Within r2SCAN, Sc8CN3 (R-3m) is found to have a color coordinate L* of 66, a CIE 1976 a* coordinate of 7, a yellowness (b*) of 17 and a C* value in CIELAB color space of 19. La2PtSn3 (Cm) was studied in r2SCAN, where its maximum ρλ over the transport axes equals 61.2 ×10⁻¹⁶ Ω m². Within r2SCAN+rVV10, amorphous Pb48Te52 oxide (remark: a learned potential made the glass) is found to have a gravimetric density of 6.675 g/cm3, a Young's modulus (Y) of 26.568 GPa, an average cation coordination number of 4.466, a mean bond distance of 2.248 Å and a ΔEf of -1.202 eV/atom. Within r2SCAN+U and HSE06, NH₄NaMnP₂O₇·3H₂O (Cc) is found to have an effective e33 along the optimum direction of 0.39 C/m2, a largest longitudinal piezoelectric modulus d of 3.4 pC/N, a highest piezoelectric d constant for shear deformation of 4.0 pC/N, a magnitude of the piezoelectric charge constant under hydrostatic pressure of 6.7 pC/N, a largest longitudinal piezoelectric voltage constant of 54.3 mV m/N and a maximum thickness-mode electromechanical coupling coefficient k_t² of 2.8 %. CoGeO₃ (R3̄) was studied in HSE06, where its calculated electronic band gap equals 3.93 eV. Ir₂Si (I4/mmm) (lattice fixed to that of Pt₂Si) was studied in PBEsol, where its frequency of the lowest Γ-point optical mode (negative values denote imaginary frequencies) equals 107.4 cm^-1. ZnIr₂S₄ (Fd3̄m) was studied in r2SCAN, where its calculated electronic band gap equals 1.26 eV. Ti (P6₃/mmc) was studied in r2SCAN, where its shear modulus equals 43.4 GPa, its Young's modulus (Y) equals 115 GPa, its Poisson coefficient equals 0.32, its volumetric mass density equals 4.56 g/cm3, its bulk modulus −V(∂P/∂V) equals 108 GPa and its Ranganathan–Ostoja-Starzewski anisotropy index equals 0.35. Experimentally, Ti (hcp, P63/mmc) has a Young's modulus of 110 GPa. Experimentally, Ti (hexagonal, P63/mmc) has a bulk modulus of 105 GPa. Experimentally, Ti (α (hcp), P63/mmc) has a shear modulus of 45.6 GPa (293 K). Experimentally, Ti (α hcp, P63/mmc) has a Poisson's ratio of 0.32. Experimentally, Ti (α, hexagonal, P63/mmc) has a density of 4.5 g/cm³. NpHI₆ (C2/m) was studied in HSE06, where its calculated electronic band gap equals 0.49 eV. FeGaGe (Fddd) (u: 7.1, j: 0.4, double counting: fixed, bands: r2scan, kelvin: 600) was studied in r2SCAN+DMFT at 600 K with U = 7.1 eV, J = 0.4 eV and a fixed double counting, where its share of the density of states projected onto magnetic ions at the poorer gap edge in dynamical mean-field theory (0 if there is no gap or a wide band sets it) equals 0.00 %. Within r2SCAN + SOC, Sr₂Cu₂ZrS₅ (C2/m) is found to have an electronic band gap at the r2SCAN+SOC level of 0.29 eV. Within r2SCAN+U, the (010) surface plane of CaFeGaO₄ (Cmcm) (terminated by a half layer of O, with FeGa beneath) is found to have a local magnetic moment of the topmost Fe atoms of 3.71 μ_B. The (0001) surface of Ba3Bi2TeO9 (P-3c1) (ending in half a plane of Te over 3 O, from the bulk band edges) was studied in r2SCAN, where its E_vac − E_VBM equals 4.23 eV. Within HSE06, a hydrogen interstitial defect next to aluminum replacing titanium in rutile TiO₂ (remark: sensitive to the host's soft mode) is found to have a M_tot (q = +1) of 1 μ_B, a M_tot (q = 0) of 0 μ_B and a M_tot (q = -1) of 1 μ_B. Within PET-OMat-S (machine-learned potential), Sr₂CuNi₃P₄ (P4̄m2) is found to have an elastic stiffness c44 of 75.45 GPa, a Hill-averaged Poisson ratio of 0.253, a vL (polycrystal) of 5.556 km s⁻¹, a transverse elastic wave velocity in the polycrystal of 3.195 km s⁻¹ and a Debye temperature from elastic constants of 420.6 K. SrCa₂Sn₉ (P4/mmm) was studied in r2SCAN, where its mean interband ε″ (800–2500 nm) equals 92. YbH4N2 (I41/amd) was studied in PBEsol, where its E_f equals -0.75 eV/atom. NaCO₂Cl (C2/m) was studied in r2SCAN, where its energy above hull (E_hull) equals 39 meV atom⁻¹, its cohesion energy equals 4.75 eV/atom and its volumetric mass density equals 1.85 g/cm3. Within r2SCAN+rVV10, C₄H₂CoN₂O₅S (P2₁) is found to have a molecular-field ordering temperature of 35 K, an asymptotic Curie temperature of -31 K, a spin wave (SW) bandwidth WSW of 2.9 meV, a maximum magnon velocity v_max of 0.74 km s⁻¹ and a magnon velocity (minimum) of 0.33 km s⁻¹. Within r2SCAN, LaScFe₂Ge₂C (Cm) is found to have a mean La Bader volume of 20.6 Å³, a mean Sc Bader volume of 12.1 Å³, a mean Fe Bader volume of 13.3 Å³, a mean Ge Bader volume of 22.4 Å³ and a mean C Bader volume of 14.4 Å³. Within MACE-MPA-0 (machine-learned potential), CuAu₂AsS₄ (I4̄2m) (remark: without LO-TO splitting) is found to have a top zone-centre optical mode of 252 cm^-1. Ni₃Rh₄Ge (I4/mmm) was studied in r2SCAN, where its E_f equals -0.13 eV/atom. Within r2SCAN, SrCuIn (P21/m) is found to have a bare intraband plasma frequency ħω_p of 3.90 eV, a lowest bare plasma energy over all polarisations of 2.67 eV, a lowest bulk plasmon energy of 10.40 eV, a localized surface plasmon resonance quality factor −ε1/ε2 at 633 nm of 0.32, a solar absorptance of an opaque sample of 43 % and a fraction of daylight transmitted by a 10-nm-thick film of 35 %. Within r2SCAN, YMgScS4 (Imma) is found to have an electron occupation of the 4d subshell per yttrium atom of 1.8, an electron occupation of the 3d subshell per scandium atom of 1.5, an electron occupation of the 3p subshell per sulfur atom of 5.0 and a DOS-weighted average of E − E_VBM over occupied S 3p states of -1.80 eV. Within optB88-vdW, L10 VPt (-2% uniaxial deformation along [001]) is found to have a cell volume per atom of 14.2 Å^3/atom. As measured, unstrained VPt (P4/mmm) has a volume of 14.08 Å³/atom (diffraction). Within r2SCAN+rVV10 shifted to the HSE06 gap, Na₂CeSbSe₄ (P2/m) is found to have a calculated absorption onset energy minus bandgap of 0.73 eV, a photon energy hν at the 10 per micron onset of direct absorption of 3.68 eV, a direct absorption coefficient at 589 nm of 0.48 per μm and an ideal solar conversion efficiency of a 0.5 micron thick PV cell without phonon-assisted absorption of 9.0 %. Within r2SCAN, the (112) surface plane of TiTa₂B₄ (Immm) (remark: on (112), next to Ta) is found to have a r2SCAN E_act for H₂_ads dissociation of 0.09 eV, a DFT-r2SCAN energy of side-by-side H₂ dissociation products of -1.16 eV and a TS energy for H₂ bond scission calculated with the r2SCAN meta-GGA of -0.40 eV. HfTiN (C2/m) was studied in r2SCAN, where its volumetric mass density equals 9.46 g/cm3, its decomposition energy ΔEd (compound minus competing phases) equals 103 meV atom⁻¹, its cohesion energy equals 6.62 eV/atom and its total DOS at the Fermi energy equals 0.56 per eV per atom. Within r2SCAN, Zn₃Ti₂O₇ (Cmc2₁) (remark: without LO-TO splitting) is found to have a top zone-centre optical mode of 757 cm^-1. Within PET-OMat-S (machine-learned potential), Mo₂CuAl₃ (P6₃/mmc) is found to have an elastic stiffness c44 of 82.82 GPa, a frequency of the highest optical mode at Γ in the computed cell of 565.9 cm^-1, a Hill-averaged Poisson ratio of 0.258, a vL (polycrystal) of 6.500 km s⁻¹, a transverse elastic wave velocity in the polycrystal of 3.712 km s⁻¹ and a Debye temperature from elastic constants of 506.3 K. Within r2SCAN, Mg₂Cu₃Ga₂ (C2/m) is found to have an EFG tensor eigenvalue Vzz for Mg of -0.53 ×10²¹ V/m², an asymmetry parameter of the electric field gradient at Mg of 0.69, a Mg NQCC (absolute value) of 2.55 MHz, a highest Mg NQR frequency of 0.711 MHz, an EFG tensor eigenvalue Vzz for Ga of -5.49 ×10²¹ V/m² and an asymmetry parameter of the electric field gradient at Ga of 0.84. Within r2SCAN+rVV10, La2NiBeI (P-6m2) is found to have a color coordinate L* of 74, a CIE 1976 a* coordinate of -2, a yellowness (b*) of 4 and a C* value in CIELAB color space of 4.